When TbErSe2Br2 (Pmm2) is calculated with r2SCAN+rVV10, the atomic volume is 30.2 Å³/atom.
When Na2CaUO4 (P2/m) is calculated with r2SCAN+U, the atomic volume is 14.3 Å³/atom.
We ran r²SCAN on Sc3ZrTi2N6 (C2/m) and found that its atomic volume is 10.8 Å³/atom.
When Ta3Nb4 (I4/mmm) (-0.8% (001) biaxial strain) is calculated with PET-OMAD-S (machine-learned potential), the atomic volume is 17.5 Å³/atom.
When In2SiS (I-42d) is calculated with LDA, the atomic volume is 26.1 Å³/atom.
We ran HSE06+D3 on Na4SeS (P4/mmm) and found that its atomic volume is 22.8 Å³/atom.
We ran PBEsol on Ti2Mn2VNiAl2 (P-4m2) (remark: doubtful) and found that its atomic volume is 13.1 Å³/atom.
When TaZn7 (Fm-3m) is calculated with PET-OMAD-S (machine-learned potential), the atomic volume is 14.5 Å³/atom.
When RbCdAuS2 (P2/c) is calculated with r2SCAN+rVV10, the atomic volume is 26.7 Å³/atom. As measured, RbCdAuS2 (Pcca) has a volume of 27.03 Å³/atom (diffraction).
When Cs3DyF6 (C2/m) is calculated with r²SCAN, the atomic volume is 23.8 Å³/atom.
When V16N17 (P-6m2) is calculated with r²SCAN, the atomic volume is 8.5 Å³/atom.
We ran optPBE-vdW on NbWRu6Si4 (I4/mmm) (external pressure of 4 GPa) and found that its atomic volume is 13.5 Å³/atom.
When V2Fe3Al (P4/mmm) is calculated with r2SCAN+rVV10, the atomic volume is 11.5 Å³/atom.
We ran r²SCAN on IrN2 (P21/c) (-1.5% uniaxial strain along [100]) and found that its atomic volume is 9.1 Å³/atom.
When Rh5Ga3 (Cmmm) is calculated with r²SCAN, the atomic volume is 13.7 Å³/atom.
We ran r2SCAN+U on MnFeF4 (P21/c) and found that its atomic volume is 12.7 Å³/atom.